{"formula": "ordered Mg₀.₅Zn₀.₅Se₀.₅S₀.₅", "sg": "R3m, No. 160", "xc": "r²SCAN", "static dielectric constant": 7.8}
{"formula": "Ir₆CoGa₅", "sg": "Immm, No. 71", "xc": "PBEsol", "DOS within ~0.4 eV of EF [states/eV per atom]": 0.521, "near-EF spin polarization [%]": -39.18, "G_VRH [GPa]": 86.98, "E_Hill [GPa]": 234.0, "maximum site-projected spin moment [μ_B]": 1.677, "polycrystalline Poisson's ratio ν (Hill average)": 0.345}
{"formula": "europium titanium oxide (EuTiO₃)", "sg": "Pm3̄m, No. 221", "xc": "rev-vdW-DF2", "G_iso [GPa]": 106, "E (polycrystalline average) [GPa]": 267, "effective isotropic Poisson ratio": 0.262, "elastic stiffness constant C11 [GPa]": 351, "elastic stiffness constant C12 [GPa]": 105, "elastic stiffness constant C13 [GPa]": 105, "experiment": "Young's modulus = 280 GPa (from the resonant ultrasound elastic moduli of Li et al.), C11 = 307.2 GPa (cubic perovskite, single crystal, 288 K, resonant ultrasound spectroscopy), C12 = 107.1 GPa (at 288 K, by resonant ultrasound spectroscopy, on a single crystal)"}
{"formula": "ordered Na₀.₅Li₁.₅PaSe₃", "sg": "C2/m, No. 12", "xc": "r²SCAN", "cell volume per atom [A^3/atom]": 24.2}
{"formula": "Sc₃Ni₂Cu₂", "sg": "C2/m, No. 12", "xc": "r²SCAN", "stiffness coefficient c46 [GPa]": 6.4}
{"formula": "Sr5Ca2", "sg": "C2/c", "case": "(001) surface, 15.9 Å film", "xc": "r²SCAN", "remark": "doubtful: it includes the strain energy of another functional's geometry", "surface energy γ [J/m²]": 0.50}
{"formula": "Na₆AgF₁₂", "sg": "R3̄, No. 148", "xc": "r²SCAN", "mean Na Bader volume [Å³]": 8.3, "mean Ag Bader volume [Å³]": 12.9, "mean F Bader volume [Å³]": 16.2}
{"formula": "Ba₂Sr₂Bi₂S", "sg": "I4/mmm, No. 139", "case": "conduction electrons", "xc": "r²SCAN+SOC", "remark": "The undoped crystal's own electrons and holes change the coefficient by 10 μV/K or more up to 10¹⁸ per cm³ at 600 K and up to 10¹⁹ at 900 K, and the second set's often at heavier doping and lower temperature too. Those values hang on the gap, and on giving electrons and holes the same relaxation time. r2SCAN usually makes a gap too narrow", "thermopower S with 1e+18 carriers/cm³ at 300 K [μV K⁻¹]": -341, "thermopower S with 1e+19 carriers/cm³ at 300 K [μV K⁻¹]": -160, "thermopower S with 1e+20 carriers/cm³ at 300 K [μV K⁻¹]": -51}
{"formula": "Sc₃AuGa₂", "sg": "P4/mmm, No. 123", "xc": "PET-OMat-S (machine-learned potential)", "G_VRH [GPa]": 31.14, "E_Hill [GPa]": 83.03, "elastic stiffness constant C11 [GPa]": 98.55, "elastic stiffness constant C12 [GPa]": 78.67, "elastic stiffness constant C13 [GPa]": 74.25, "elastic stiffness constant C33 [GPa]": 95.59}
{"formula": "C12H11CuIN3S2", "sg": "P-1", "xc": "r²SCAN+rVV10 shifted to the HSE06 gap", "static refractive index n(0)": 1.86, "electronic part of the relative permittivity (εel)": 3.45, "optical constant n at 589 nm": 1.93, "Δn (long-wavelength limit)": 0.170, "589 nm birefringence": 0.201, "Abbe value": 12}
{"formula": "C₁₅H₂₀BrNO₃", "sg": "P2₁, No. 4", "xc": "r²SCAN+rVV10", "convex hull distance ΔE_hull [meV atom⁻¹]": 202, "cohesive energy Ec [eV/atom]": 4.64, "crystallographic density Dx [g/cc]": 1.57}
{"formula": "silver(I) nitrate phase II", "xc": "r²SCAN", "modulus of rigidity [GPa]": 8.7, "Young's modulus (Y) [GPa]": 24.0, "negative ratio of transverse to axial strain": 0.39, "crystallographic density Dx [g/cc]": 4.44, "bulk modulus of elasticity [GPa]": 31.7, "universal anisotropy index (5G_V/GR + KV/KR − 6)": 0.84, "experiment": "density = 4.35 g/cm³ (298 K), bulk modulus = 28.8 GPa"}
{"formula": "CsNaRhCl6", "sg": "P312", "xc": "r²SCAN+rVV10", "net magnetization [Bohr magnetons per atom]": 0.00}
{"formula": "Cu3Ni(OH)6Br2", "sg": "R-3m", "xc": "r²SCAN+U shifted to the HSE06 gap", "direct absorption onset at α = 1 μm⁻¹ [eV]": 3.43, "computed absorption edge offset above Eg [eV]": 0.09, "direct absorption onset at α = 10 μm⁻¹ [eV]": 3.76, "absorption coefficient at 589 nm from direct transitions [per μm]": 0.00, "theoretical maximum power conversion efficiency of a 0.5 μm thick solar cell from direct absorption [%]": 1.5}
{"formula": "film of tetragonal AlInAs₂(100) [zincblende (110)] on tetragonal cadmium tin phosphide (110)", "xc": "r²SCAN+rVV10 with dielectric-dependent hybrid r²SCAN band edges", "remark": "not checked against measurements", "ΔEv (AlInAs₂ relative to CdSnP₂) [eV]": 0.14, "ΔEc (AlInAs₂ relative to CdSnP₂) [eV]": 0.44}
{"formula": "SrAl₂Ge₂O₈", "sg": "C2/c, No. 15", "xc": "r²SCAN", "electric field gradient Vzz at Sr [×10²¹ V/m²]": -6.34, "η of the EFG at Sr": 0.10, "abs(CQ) for Sr [MHz]": 46.8, "Sr NQR frequency ν_NQR (highest line) [MHz]": 7.79}
{"formula": "Y₅InSe₄", "sg": "I4/m, No. 87", "xc": "r²SCAN+rVV10", "mean Y Bader volume [Å³]": 16.4, "mean In Bader volume [Å³]": 38.5, "mean Se Bader volume [Å³]": 32.2}
{"formula": "CoNi₂InB", "sg": "P4/mmm, No. 123", "xc": "r²SCAN", "Fermi-level DOS projected onto Co 3d orbitals (per eV per Co atom)": 0.53, "Fermi-level DOS projected onto Ni 3d orbitals (per eV per Ni atom)": 0.49, "Fermi-level DOS projected onto In 5s orbitals (per eV per In atom)": 0.015, "Fermi-level DOS projected onto In 5p orbitals (per eV per In atom)": 0.19, "Fermi-level DOS projected onto B 2p orbitals (per eV per B atom)": 0.24}
{"formula": "YInS₃", "sg": "R3̄, No. 148", "xc": "r²SCAN", "nearest-neighbour bond length d(In–S) [Å]": 2.59, "nearest-neighbour bond length d(Y–S) [Å]": 2.70}
{"formula": "K₂CaZr₃O₈", "sg": "R3m, No. 160", "xc": "r²SCAN", "effective mass of conduction electrons within the a–b plane [m_e]": 1.6, "effective electron mass in the c direction [m_e]": 6.4}
{"formula": "Cr₄Ru", "sg": "I4/m, No. 87", "case": "(001) in-plane biaxial strain of -1%", "xc": "r²SCAN", "computed bandgap [eV]": 0.00}
{"formula": "In₃S₄", "sg": "P4̄3m, No. 215", "xc": "r²SCAN+rVV10", "nearest-neighbour bond length d(In–S) [Å]": 2.53}
{"formula": "Cd₂SeTe(001)–Zr₃Si₂ interface", "xc": "r²SCAN with HSE06 band edges", "remark": "this method failed its lab check", "Schottky barrier height for electrons [eV]": -0.03, "Schottky barrier height for holes [eV]": 1.13}
{"formula": "(0 0 1)-oriented NaGaAs surface", "sg": "C2/m, No. 12", "case": "14.2 Å thin film", "xc": "HSE06", "E_vac − E_VBM [eV]": 3.13}